[r²SCAN+U] TiInRbF6 in Cm, no. 8: mean atomic volume = 17 A^3/atom
[r²SCAN] SmZn3P3 in P63/mmc: lowest antisite pair formation energy = 2.16 eV
[r²SCAN+rVV10] MnGe6Se8 in R-3: E_hull = 110 meV atom⁻¹, cohesive energy = 3.53 eV per atom, calculated density = 5.04 g cm⁻³
[r²SCAN+rVV10] CuI (110) (F-43m)/MoTe2 (0001) (P63/mmc): separation work = 0.193 J m⁻², minimum interfacial distance = 3.79 Å, potential step due to the interface dipole = -0.161 eV
[r²SCAN shifted to the HSE06 gap] FeSi4As4 in P1, no. 1: refractive index at 589 nm at 30° to the c axis = 4.49, 589 nm refractive index along an indicatrix axis inclined at 32° to b = 4.59, principal refractive index at 589 nm (43° from a) = 4.93
[r²SCAN+rVV10] La5BaSe6 in C2/m, no. 12: distance between the nearest lanthanum and selenium atoms = 3.01 Å, distance between the nearest barium and selenium atoms = 3.15 Å
[SevenNet-0 (machine-learned potential)] SnPbSe2 in R3m, no. 160: lowest Γ-point phonon frequency excluding acoustic modes (imaginary reported as negative) = 30.89 cm^-1
[r²SCAN] Al2ZnAgY4 in R-3m, no. 166: ρ × λ (worst axis) = 20.6 ×10⁻¹⁶ Ω m²
[HSE06] ordered In0.2Ga0.8N in I-4m2, no. 119: computed band-gap energy = 2.2 eV; vs observed: In0.2Ga0.8N (alloy, P63mc): band gap = 2.66 eV (film, 45 nm, band-edge photoluminescence peak)
[r²SCAN+U] Ti23MgO40 in Cm, no. 8: E_hull = 0.0 meV atom⁻¹, calculated density = 3.87 g cm⁻³
[HISS+SOC] ZnBeMgTe3 in P3m1, no. 156, (11-20) facet, 10.6 Å film (remark: doubtful: it includes the strain energy of another functional's geometry): surface energy = 0.3 J m⁻²
[r²SCAN+U] MnZnMg6O8 in P4/mmm, no. 123: mean atomic volume = 10 A^3/atom
[r²SCAN+rVV10] Nd3CsSe4 in P63/mmc, no. 194: mean atomic volume = 30 A^3/atom
[HSE06] boron subarsenide (B6As): computed direct band gap = 3.58 eV; vs observed: B6As (R-3m): smallest direct gap = 3.46 eV (film, room-temperature spectroscopic ellipsometry)
[r²SCAN+U, with HSE06's ε∞] Fe3Li5Sb2O10 in P1, no. 1: highest Γ-point phonon frequency including LO–TO splitting = 700 cm^-1, static birefringence = 0.774
[r²SCAN] Y3LaO6 in C2, no. 5: single-axis rms displacement u_rms (La, 0 K) = 0.032 Å, single-axis rms displacement u_rms (Y, 0 K) = 0.035 Å, single-axis rms displacement u_rms (O, 0 K) = 0.056 Å